Simulation summary

r²SCAN run on NbCoGe (F-43m) finished: gap slope with pressure = 4.2 meV/GPa, calculated gap slope with log volume = -0.81 eV, calculated least direct gap slope with log volume = -0.70 eV, hydrostatic bulk modulus = 195 GPa
r²SCAN run on chromium nitride (CrN) (P6_3/mmc) finished: gap slope with pressure = -1.1 meV/GPa, calculated gap slope with log volume = 0.29 eV, calculated least direct gap slope with log volume = 1.31 eV, log moment slope with log volume = 0.70, hydrostatic bulk modulus = 261 GPa; vs measured: CrN (Pnma): bulk modulus 262 GPa (powder, 295 K, synchrotron XRD in a diamond-anvil cell)
r²SCAN+U run on MnTi3Sn2(PO4)6 (R3) finished: gap slope with pressure = 24.7 meV/GPa, calculated gap slope with log volume = -1.20 eV, calculated least direct gap slope with log volume = -1.15 eV, log moment slope with log volume = 0.00, hydrostatic bulk modulus = 48.6 GPa
r²SCAN run on ErPS4 (I4_1/acd) (remark: 4f levels left out) finished: gap slope with pressure = 25.8 meV/GPa, calculated gap slope with log volume = -1.20 eV, calculated least direct gap slope with log volume = -1.34 eV, hydrostatic bulk modulus = 46.4 GPa
r²SCAN run on La2SeF4 (R-3m) finished: gap slope with pressure = 48.5 meV/GPa, calculated gap slope with log volume = -4.75 eV, calculated least direct gap slope with log volume = -4.75 eV, hydrostatic bulk modulus = 97.9 GPa
r²SCAN run on SrVO3Cl (Pnma) finished: gap slope with pressure = -38.6 meV/GPa, calculated gap slope with log volume = 2.45 eV, calculated least direct gap slope with log volume = 2.45 eV, hydrostatic bulk modulus = 63.5 GPa
r²SCAN run on Ca3Ti2O7 (Cmcm) finished: gap slope with pressure = 13.3 meV/GPa, calculated gap slope with log volume = -2.20 eV, calculated least direct gap slope with log volume = -1.63 eV, hydrostatic bulk modulus = 165 GPa
r²SCAN+U run on Ba2Ni(PO4)2 (P2_1/c) finished: gap slope with pressure = 45.3 meV/GPa, calculated gap slope with log volume = -3.59 eV, calculated least direct gap slope with log volume = -3.59 eV, log moment slope with log volume = -0.01, hydrostatic bulk modulus = 79.2 GPa